Measured properties

compound, source, volume of the unit cell [Å³]
"H10C2N2O5 (P21212, Z = 2, diffraction)", measured, 308.7
"CuH16Cl2O16 (P21/c, Z = 2, 273 K, diffraction)", measured, 690.9
"KAgSe (PbFCl type, P4/nmm, 6 atoms per cell, X-ray diffraction)", measured, 155.1
"DyCrO3 (Pnma, Z = 4, powder, X-ray diffraction)", measured, 218.1
"Ti2AlN (hexagonal H phase, P63/mmc, 8 atoms per cell, 673 K)", measured, 106.3
"Ni3Sn (Mg3Cd type (D0_19), low-temperature form, P63/mmc, 8 atoms per cell)", measured, 102.6
"Rb3As (Na3As type, P63/mmc, Z = 2)", measured, 340.9
"Cd2Re2O7 (cubic pyrochlore, Fd-3m, Z = 8, X-ray diffraction)", measured, 1067
"BaCuSb (BeZrSi type, P63/mmc, Z = 2)", measured, 173.5
"Si3N4 (P63/m, Z = 2)", measured, 145.9
"PdSb (B8_1 (NiAs type), P63/mmc, Z = 2)", measured, 80.54
"SrAg4Sb2 (R-3m, hexagonal axes, 21 atoms per cell, 295 K, diffraction)", measured, 487.1
"CsEuS2 (R-3m, hexagonal axes, 12 atoms per cell)", measured, 356.1
"CaCl2 (Pnnm, 6 atoms per cell, 298 K, X-ray powder diffraction)", measured, 167.7
"KNaSnF6 (Pna21, 36 atoms per cell, diffraction)", measured, 575.3
"SrMg2Sb2 (Al2CaSi2 type, P-3m1, Z = 1, X-ray diffraction)", measured, 149.8